Computed values

* L21 Ni2MnGa: r2SCANh formation energy -0.4 eV/atom [experimental value: formation enthalpy = -0.3089 eV/atom (298 K, direct reaction calorimetry)]
* In2GaTe3 (space group P-3m1), -1% biaxial strain in the (0001) plane: r2SCAN volume 28 Å³/atom
* LaAg3Al2 (space group P6/mmm): r2SCAN lattice constant a 5.740 Å, lattice constant c 4.256 Å [experimental value: a = 5.565, c = 4.521 Å (diffraction)]
* 3R-NbSe2 (space group R3m): rev-vdW-DF2 elongation of the equilibrium shape 1, flatness of the equilibrium shape 3.88, share of the equilibrium shape on its main form of face 52 %, mean surface energy of the equilibrium shape 0.44 J/m², formation energy of a 5 nm particle -0.766 eV per atom, sphericity of the equilibrium shape 0.69
* orthorhombic Sr5P4 (space group #64): r2SCAN+SOC (remark: The undoped crystal's own electrons and holes change the coefficient by 10 μV/K or more up to 10¹⁸ per cm³ at 900 K, and the second set's often at heavier doping and lower temperature too. Those values hang on the gap, and on giving electrons and holes the same relaxation time. r2SCAN usually makes a gap too narrow. HSE06 gives these bands a gap of 1.49 eV) undoped Seebeck coefficient with scattering by density of states (600 K) 717 μV/K, undoped Seebeck coefficient with scattering by density of states (900 K) 427 μV/K
* LaCu4Ge2 (space group Cmmm): r2SCAN elastic constant (C44) 58.9 GPa, elastic constant (C55) 39.1 GPa, elastic constant (C66) 66.0 GPa
* triclinic SbPO2F6 (space group #2): r2SCAN+D3(BJ) lowest optical phonon at the zone centre (negative if imaginary) 37.50 cm⁻¹
* trigonal Rb3Cl2Br (space group #164): PBEsol+D3 lowest optical phonon at the zone centre (negative if imaginary) 49.93 cm⁻¹